Computed values

In4ZnCa5 (P4/mmm)
functional: DFT-r2SCAN
E_hull: 18 meV/atom
atomisation energy per atom: 2.66 eV atom⁻¹
total density of states (TDOS) at EF: 0.47 per eV per atom
bare linear specific-heat coefficient γb: 11.1 mJ/(mol K²)
ρ_calc: 4.37 g/cm³

NbNa2RbO4 (I-42m)
functional: DFT-r2SCAN
isochoric molar heat capacity at 50 K: 42.4 J/(mol K)
isochoric molar heat capacity at 100 K: 92.8 J/(mol K)
isochoric molar heat capacity at 200 K: 141.6 J/(mol K)
isochoric molar heat capacity at 298 K: 164.0 J/(mol K)
isochoric molar heat capacity at 600 K: 188.0 J/(mol K)
isochoric molar heat capacity at 1000 K: 195.2 J/(mol K)

Au2Ag3Ba (P6/mmm)
functional: DFT-r2SCAN
E_hull: 55 meV/atom
atomisation energy per atom: 3.27 eV atom⁻¹
total density of states (TDOS) at EF: 0.49 per eV per atom
bare linear specific-heat coefficient γb: 6.96 mJ/(mol K²)
ρ_calc: 10.52 g/cm³
SOC-corrected formation energy: -0.352 eV atom⁻¹

LaYPdZn (Amm2)
functional: DFT-r2SCAN
E_hull: 57 meV/atom
atomisation energy per atom: 3.97 eV atom⁻¹
total density of states (TDOS) at EF: 0.99 per eV per atom
bare linear specific-heat coefficient γb: 9.36 mJ/(mol K²)
ρ_calc: 6.69 g/cm³

Pt2Ru2La5 (Cmce)
functional: DFT-r2SCAN
E_hull: 66 meV/atom
atomisation energy per atom: 5.51 eV atom⁻¹
total density of states (TDOS) at EF: 0.68 per eV per atom
bare linear specific-heat coefficient γb: 14.49 mJ/(mol K²)
ρ_calc: 9.32 g/cm³
SOC-corrected formation energy: -0.638 eV atom⁻¹

Zn5Ca (P6/mmm)
functional: r2SCAN, harmonic, at constant volume
lattice specific heat at 298 K in the harmonic approximation (r2SCAN): 143.4 J/(mol K)

Fe3CoN4 (Pc)
functional: PBEsol+DMFT
linear specific heat coefficient γ: 13.728 mJ/(mol K²)

LiNbO3-type MgSiO3
functional: PET-OMAD-S (machine-learned potential)
lowest Γ-point phonon frequency excluding acoustic modes (imaginary reported as negative): 263.0 1/cm
directionally averaged linear coefficient of thermal expansion (CTE) at room temperature: 6.428 ppm/°C
macroscopic Grüneisen parameter at room temperature: 1.369
isobaric heat capacity Cp at room temperature: 82.45 J/(mol K)
entropy S at T = 298.15 K: 56.45 J/(mol K)
experimental value: MgSiO3 (I): standard entropy 67.77 J/(mol K) (298.15 K); MgSiO3 (Pbca): Grüneisen parameter 1.05 (single crystal, 295 K); MgSiO3 (phase not stated): linear thermal expansion coefficient 12 10⁻⁶/K, heat capacity 81.4 J/(mol K) (295.3 K, sample contained 5.6% Mg2SiO4; corrected for free silica)

Sr3In2As4 (C2/c)
functional: r2SCAN+rVV10
vib. entropy (50 K): 55.8 J/(mol K)
vib. entropy (100 K): 150.3 J/(mol K)
vib. entropy (200 K): 283.5 J/(mol K)
vib. entropy (298 K): 369.0 J/(mol K)
vib. entropy (600 K): 522.9 J/(mol K)
vib. entropy (1000 K): 636.3 J/(mol K)

Ga6AgMg (Cmmm)
functional: DFT-r2SCAN
E_hull: 137 meV/atom
atomisation energy per atom: 2.63 eV atom⁻¹
total density of states (TDOS) at EF: 0.35 per eV per atom
bare linear specific-heat coefficient γb: 6.48 mJ/(mol K²)
ρ_calc: 6.29 g/cm³

Sn2Ir2Sr (I4/mmm)
functional: DFT-r2SCAN
E_hull: 62 meV/atom
atomisation energy per atom: 4.97 eV atom⁻¹
total density of states (TDOS) at EF: 0.64 per eV per atom
bare linear specific-heat coefficient γb: 7.55 mJ/(mol K²)
ρ_calc: 10.55 g/cm³
SOC-corrected formation energy: -0.454 eV atom⁻¹

Al5Ni4Nb (P4/mmm)
functional: PBEsol+DMFT
linear specific heat coefficient γ: 9.58 mJ/(mol K²)

InBS3 (P61)
functional: PET-MAD, harmonic, at constant volume, on a structure that the potential relaxed and DFT didn't
harmonic heat capacity at 298 K by a learned potential: 101.0 J/(mol K)

melt-quenched amorphous N-Si-H (44.3 at.% Si and 6.2 at.% H, balance N, ρ = 2.8 g/cm³)
functional: r2SCAN+rVV10
remark: a learned potential made the glass
phonon entropy Sph (T = 300 K): 1.25 k_B per atom
vibrational zero-point energy: 113 meV/atom

(0001)-oriented CrBa3N3 surface (P63/m), slab thickness = 8.1 Å
functional: PBEsol+DMFT
linear specific heat coefficient γ: 11.795 mJ/(mol K²)

Y4SnGeTe2 (I-4m2)
functional: r2SCAN+rVV10
E_hull: 35 meV/atom
atomisation energy per atom: 5.07 eV atom⁻¹
total density of states (TDOS) at EF: 0.13 per eV per atom
bare linear specific-heat coefficient γb: 2.40 mJ/(mol K²)
ρ_calc: 5.84 g/cm³
SOC-corrected formation energy: -1.330 eV atom⁻¹